Cu4SiS5 [I-4]
functional: r2SCAN
mean atomic volume: 17 Å³ per atom

NiCoAl [Cmcm]
functional: r2SCAN
mean atomic volume: 11 Å³ per atom

CsPuSnI6 [P312]
functional: r²SCAN+U
mean atomic volume: 54 Å³ per atom

MgCd3B8 [P6/mmm]
functional: PBEsol
mean atomic volume: 10 Å³ per atom

Ag2Te2S [C2/m]
functional: r²SCAN+rVV10
mean atomic volume: 27 Å³ per atom

NbS2 [P1]
functional: r²SCAN+rVV10
mean atomic volume: 20 Å³ per atom

Ta3Pt [Pm-3n]
functional: r2SCAN
mean atomic volume: 17 Å³ per atom

Ga4SnSb2Te [I-42m], under 4 GPa
functional: MS0
mean atomic volume: 27 Å³ per atom

PtO2 [Pa-3], +1.2% biaxial strain in the (111) plane
functional: MACE-MPA-0 (machine-learned potential)
mean atomic volume: 11 Å³ per atom

TaTi [P4/nmm], 4 + 4 superlattice
functional: PBEsol
mean atomic volume: 17 Å³ per atom

rock-salt ThGe
functional: r2SCAN
mean atomic volume: 28 Å³ per atom
expt.: volume 27.45 Å³/atom (diffraction)

Tl4Nb2S11 [P-1]
functional: PBEsol
mean atomic volume: 25 Å³ per atom
expt.: volume 25.44 Å³/atom (diffraction)

Na2BaSrAs2 [P-4m2]
functional: r²SCAN+D3(BJ)
mean atomic volume: 32 Å³ per atom

Y2S3 [C2/m]
functional: r2SCAN
mean atomic volume: 26 Å³ per atom
expt.: Y2S3 (P21/m): volume 23.57 Å³/atom (293 K, diffraction)

PtInSi [P4/nmm]
functional: SevenNet-l3i5 (machine-learned potential)
mean atomic volume: 19 Å³ per atom

RbPO3 [Cmcm]
functional: r2SCAN
mean atomic volume: 19 Å³ per atom
expt.: RbPO3 (P21/c): volume 16.50 Å³/atom (diffraction)

CaZrSb [P4/nmm]
functional: PBEsol
mean atomic volume: 26 Å³ per atom

Pd2Te3Se [P-3m1]
functional: r2SCAN
mean atomic volume: 24 Å³ per atom

Na3LiTl4Br8 [R-3m]
functional: r²SCAN+rVV10
mean atomic volume: 30 Å³ per atom

Pu(BF4)3 [P63/m]
functional: r2SCAN
mean atomic volume: 13 Å³ per atom

AgSiTe2 [P43212]
functional: r²SCAN+rVV10
mean atomic volume: 30 Å³ per atom

Ag2MgTiS4 [I-4]
functional: r2SCAN
mean atomic volume: 23 Å³ per atom

B2 PdIn, (110) biaxial strain, ε = +1.2%
functional: PET-OMat-S (machine-learned potential)
mean atomic volume: 18 Å³ per atom

InBiO2 [P63/mmc], (11-20) biaxial strain, ε = -1.2%
functional: r2SCAN
mean atomic volume: 17 Å³ per atom